{"formula": "ScHf2P3", "sg": "Pnma", "xc": "DFT (r2SCAN)", "mean Bader basin volume (Sc) [Å³]": 10.3, "mean Bader basin volume (Hf) [Å³]": 13.3, "mean Bader basin volume (P) [Å³]": 23.8}
{"formula": "Cs2InLiP2", "sg": "Ibam", "xc": "r2SCAN+rVV10", "field gradient Vzz (Cs) [×10²¹ V/m²]": -1.94, "field gradient's asymmetry (Cs)": 0.91, "quadrupole coupling size (Cs) [MHz]": 0.161, "highest NQR line (Cs) [MHz]": 0.031, "field gradient Vzz (Li) [×10²¹ V/m²]": 0.104, "field gradient's asymmetry (Li)": 0.63}
{"formula": "wurtzite HgTe", "xc": "optPBE-vdW", "calculated band gap [eV]": 0.00, "experimental value": "HgTe (F-43m): band gap 0 eV (a semimetal, at an unstated temperature)"}
{"formula": "hafnon (HfO4Si)", "case": "C incorporated on the O sublattice (C_O), 1 in every 24 substituted", "xc": "hybrid DFT (HSE06)", "calculated gap between filled and empty levels [eV]": 2.805, "net spin moment of the cell [μB]": 2, "largest spin moment on one atom [μB]": 0.771}
{"formula": "WO2", "sg": "P212121", "case": "temperature: 300, grain: 50", "xc": "Boltzmann equation in PET-MAD, on a structure that the potential relaxed and DFT didn't", "mean lattice thermal conductivity in grains of 50 nm at 300 K by the Boltzmann equation in a learned potential [W/(m K)]": 5.38}
{"formula": "alpha-Bi2O5Se", "case": "Bi-site vacancy (V_Bi), Wyckoff position 4c at (0.38, 0.25, 0.47)", "xc": "r2SCAN+rVV10 with HSE06 band edges", "remark": "further charges may be stable", "zero phonon line (electron capture at charge 0) [eV]": 2.78, "relaxation energy (electron capture at charge 0) [eV]": 1.66, "mean phonon energy (electron capture at charge 0) [meV]": 60, "lower bound on the Huang Rhys factor (electron capture at charge 0)": 27.7, "classical barrier to nonradiative capture (electron capture at charge 0) [eV]": 0.19, "emission peak if radiative (electron capture at charge 0) [eV]": 1.12}
{"formula": "Sr2MgRh4P3", "sg": "P-4m2", "xc": "DFT (r2SCAN)", "states at the Fermi level [per eV per atom]": 0.41}
{"formula": "Ga4LaY3", "sg": "P4/mmm", "xc": "DFT (r2SCAN)", "nearest neighbours (Y–Ga) [Å]": 3.08, "nearest neighbours (La–Ga) [Å]": 3.19}
{"formula": "Bi2Te6Tl3U", "sg": "C2/m", "xc": "r2SCAN+rVV10", "net moment [μB/atom]": 0.00}
{"formula": "La6RhZn", "sg": "I4/mmm", "xc": "DFT (r2SCAN)", "states at the Fermi level [per eV per atom]": 0.91}
{"formula": "Cd2HgZnTe4", "sg": "P-42m", "case": "Mn substituting for Zn, 1 in 4", "xc": "r2SCAN+rVV10", "calculated widest gap near the Fermi level [eV]": 0.739, "calculated gap between filled and empty levels [eV]": 0.739}
{"formula": "Ga2ScZn", "sg": "Cmcm", "xc": "DFT (r2SCAN)", "electrons per atom (filled shells, Sc 3d)": 2.0, "band centre from the Fermi level (filled shells, Sc 3d) [eV]": -1.92, "electrons per atom (filled shells, Zn 3d)": 9.9, "band centre from the Fermi level (filled shells, Zn 3d) [eV]": -7.93, "electrons per atom (filled shells, Ga 4s)": 1.2, "band centre from the Fermi level (filled shells, Ga 4s) [eV]": -6.91}
{"formula": "NaNbTe2", "sg": "P6_3/mmc", "xc": "r2SCAN+rVV10", "nearest neighbours (Nb–Te) [Å]": 2.81, "nearest neighbours (Na–Te) [Å]": 3.14}
{"formula": "AsF6Li", "sg": "R-3", "case": "Li-site vacancy (V_Li)", "xc": "r2SCAN with HSE06 band edges", "remark": "further charges may be stable", "unpaired electrons (charge 0)": 1, "unpaired electrons (charge -1)": 0.00}
{"formula": "Cd2STe4Zn3", "sg": "R3m", "case": "under +2.25% shear between [1-100] and [11-20]", "xc": "DFT (PBEsol)", "energy relative to the unstrained cell [meV/atom]": 0.856, "shear stress [GPa]": 0.423}
{"formula": "As3Cd4K", "sg": "R-3m", "case": "(10-17) facet", "xc": "DFT (r2SCAN)", "remark": "perhaps lowered by a distortion", "surface energy [J/m2]": 0.43}